{"compound": "PtCo2NiGe4", "space_group": "Pm", "method": "DFT (LDA)", "volume [Å³ per atom]": 13.5}
{"compound": "Ga2AsP", "space_group": "Cmmm", "method": "DFT (r2SCAN)", "volume [Å³ per atom]": 22.6}
{"compound": "HgZn5S5Se", "space_group": "P3m1", "method": "revTPSS", "volume [Å³ per atom]": 20.8}
{"compound": "Cs2NaLiTeSe", "space_group": "I212121", "method": "DFT (PBEsol)", "volume [Å³ per atom]": 33.7}
{"compound": "In3Ga4AlAs8", "space_group": "Pm", "method": "DFT (LDA)", "volume [Å³ per atom]": 24.2}
{"compound": "C15 YFe2", "method": "DFT (LDA)", "volume [Å³ per atom]": 14.4}
{"compound": "YIn2GaN4", "space_group": "P3m1", "method": "PET-MAD-S 1.6 (machine-learned potential)", "volume [Å³ per atom]": 15.2}
{"compound": "BaCuSO", "space_group": "Pmmm", "system": "+0.75% uniaxial strain along [001]", "method": "MACE-MPA-0 (machine-learned potential)", "volume [Å³ per atom]": 20.7}
{"compound": "Ti5Al3N", "space_group": "P63/mcm", "method": "DFT (r2SCAN)", "volume [Å³ per atom]": 15.0}
{"compound": "Sr2Fe2OSe2F2", "space_group": "I4/mmm", "system": "12 GPa", "method": "PET-OMat-S (machine-learned potential)", "volume [Å³ per atom]": 15.6}
{"compound": "Ta6Mo5Fe", "space_group": "Immm", "method": "DFT (r2SCAN)", "volume [Å³ per atom]": 16.3}
{"compound": "BaAcO2Br", "space_group": "I4mm", "method": "r2SCAN+rVV10", "volume [Å³ per atom]": 24.7}
{"compound": "V9Ga2Sn", "space_group": "Pmmm", "method": "DFT (r2SCAN)", "volume [Å³ per atom]": 14.3}
{"compound": "ZrZn2In", "space_group": "P4/mmm", "method": "DFT (r2SCAN)", "volume [Å³ per atom]": 18.1}
{"compound": "NiHfS3", "space_group": "P3m1", "method": "r2SCAN+rVV10", "volume [Å³ per atom]": 18.8}
{"compound": "CaH2At2", "space_group": "C2/m", "method": "r2SCAN+rVV10", "volume [Å³ per atom]": 32.0}
{"compound": "Fe3Ni4Pt", "space_group": "Pmma", "method": "DFT (r2SCAN)", "volume [Å³ per atom]": 11.7}
{"compound": "MnNiN", "space_group": "P2/m", "system": "1/1 superlattice", "method": "DFT (PBEsol)", "volume [Å³ per atom]": 9.2}
{"compound": "K2BaHgCl6", "space_group": "R3", "method": "r2SCAN+rVV10", "volume [Å³ per atom]": 31.9}
{"compound": "TiFeSi", "space_group": "Pnma", "method": "DFT (PBEsol)", "volume [Å³ per atom]": 12.7, "lab value": "TiFeSi (Ima2): volume = 13.23 Å³/atom (diffraction)"}
{"compound": "Ni5ZrO4(BO3)2", "space_group": "Pmc21", "method": "hybrid DFT (HSE06)", "volume [Å³ per atom]": 9.9}
{"compound": "Cd2Mn5Te7", "space_group": "R3m", "method": "DFT (r2SCAN)", "remark": "not the ground state", "volume [Å³ per atom]": 33.1}
{"compound": "Os4AlSi3", "space_group": "P4/mmm", "method": "DFT (r2SCAN)", "volume [Å³ per atom]": 12.8}
{"compound": "KMgInS3", "space_group": "Cmcm", "method": "vdW-DF3-opt2", "volume [Å³ per atom]": 24.7}
{"compound": "H4MnAs3NS6", "space_group": "R3", "system": "+2.25% isotropic strain within the (0001) plane", "method": "DFT (PBEsol)", "volume [Å³ per atom]": 17.4, "lab value": "unstrained H4MnAs3NS6 (R3): volume = 17.63 Å³/atom (93 K, diffraction)"}
{"compound": "Sr2ScSbO6", "space_group": "Fm-3m", "method": "DFT (LDA)", "volume [Å³ per atom]": 12.8}
{"compound": "CsV2SbO8", "space_group": "P21/c", "method": "DFT (r2SCAN)", "volume [Å³ per atom]": 16.4}
{"compound": "ScTiN", "space_group": "P-6m2", "method": "DFT (r2SCAN)", "volume [Å³ per atom]": 13.9}
{"compound": "LiSmP4O12", "space_group": "C2/c", "method": "DFT (r2SCAN)", "volume [Å³ per atom]": 12.6, "lab value": "volume = 12.56 Å³/atom (298 K, diffraction)"}
{"compound": "TiMnCo4Sn2", "space_group": "P4/nmm", "system": "2 + 2 superlattice", "method": "DFT (r2SCAN)", "volume [Å³ per atom]": 13.6}
{"compound": "rhabdophane-type LaPO4", "method": "DFT (r2SCAN)", "volume [Å³ per atom]": 16.3, "lab value": "LaPO4 (P21/c): volume = 12.79 Å³/atom (diffraction)"}
{"compound": "Na2MnIn2O6", "space_group": "C2/m", "method": "r2SCAN+U", "volume [Å³ per atom]": 12.7}